Task: estimate the rSCAN result for the neutral v_Cd defect (site 1 of 4) in Cd₂HgS₃ (P3m1, No. 156) (36-site supercell) (remark: doubtful: the moment doesn't fit the electron count, so bands are partly filled on this k-mesh).
Answer: net μ_spin per cell 1.038 Bohr magnetons and maximum local spin moment 0.158 Bohr magnetons

Q: What does r2SCAN give for BaMnSb₂ (P4/nmm, No. 129)?
A: The volumetric mass density is 5.84 g/cc, the cohesive energy Ec is 3.41 eV per atom and the D(EF) is 0.09 per eV per atom.

Task: estimate the PBE result for Ba₃Al₃SiGe₂H₃ (R3, No. 146).
Answer: alloy formation enthalpy from the P3m1 parent compounds BaAlGeH and BaAlSiH 0.017 meV atom⁻¹

Task: estimate the rev-vdW-DF2 result for SiOs (Pm3̄m, No. 221).
Answer: Poisson's ratio νH in the Hill approximation 0.305, polycrystalline longitudinal elastic wave velocity vl 5.728 km s⁻¹, transverse acoustic velocity vT in polycrystalline form 3.035 km s⁻¹ and Debye temperature from elastic wave velocities 430.5 K

Q: What does vdW-DF-cx give for As₂Te₂S (R3̄m, No. 166)?
A: The E_form is -0.07 eV per atom.

Task: estimate the r2SCAN result for NaNO₂ (Imm2, No. 44).
Answer: net magnetization 0.00 μ_B/atom

Task: estimate the r2SCAN+U result for cubic SrVO₃.
Answer: maximum atomic magnetic moment μ_max 0.87 Bohr magnetons, magnetization 0.21 T and absolute DOS spin polarization at EF 100 %

Q: What does r2SCAN+rVV10 give for CsCu₂S₂ (Imm2, No. 44)?
A: The volumetric mass density is 4.85 g/cc, the energy above the convex hull of competing phases is 31 meV atom⁻¹, the cohesive energy Ec is 3.73 eV per atom and the D(EF) is 0.45 per eV per atom.

Q: What does r2SCAN give for AcRu₂Ge₂ (I4/mmm, No. 139)?
A: The computed band gap Eg is 0.00 eV.

Q: What does LDA give for NbRuPtTi (P4mm, No. 99) (remark: doubtful)?
A: The density of states within about 0.2 eV of the Fermi energy is 0.468 states/eV per atom.

Task: estimate the PBEsol, for the best-conducting or the mean polarisation result for Mg₂TiNiH₄ (P4/mmm, No. 123) (wavelength: 1064, thickness: 10).
Answer: lowest plasmon energy for the most conductive or the average polarisation 16.84 eV

Q: What does LDA give for AlB2-type MgB₂ (P6/mmm, No. 191) (under an applied pressure of 10 GPa)?
A: The volume per atom is 8.7 Å³/atom.
As measured, MgB2 (P6/mmm) at ambient pressure has a volume of 9.68 Å³/atom (diffraction).

Q: What does GFN1-xTB (tight binding) give for 2H-SiGe (+3.6% equibiaxial strain in (0001), other strain components zero) (remark: without LO-TO splitting)?
A: The highest phonon wavenumber at q = 0 (without LO–TO splitting) is 296 1/cm.
In experiments on Si0.5Ge0.5 (diamond-type random alloy, Fd-3m), the highest zone-centre phonon is 490 cm⁻¹ (film, 300 K, Raman scattering).

Q: What does GFN1-xTB (tight binding) give for zinc-blende AlP (F4̄3m, No. 216) ((001) plane strained biaxially by -4.5%)?
A: The volume per atom is 20.5 Å³/atom.

Task: estimate the r2SCAN result for Ta₂VRh (Fm3̄m, No. 225).
Answer: volumetric mass density 13.74 g/cc, cohesive energy Ec 6.78 eV per atom and D(EF) 0.45 per eV per atom

Q: What does PBE give for TaMo₂B₆ (P6/mmm, No. 191)?
A: The net magnetization is 0.00 μ_B/atom.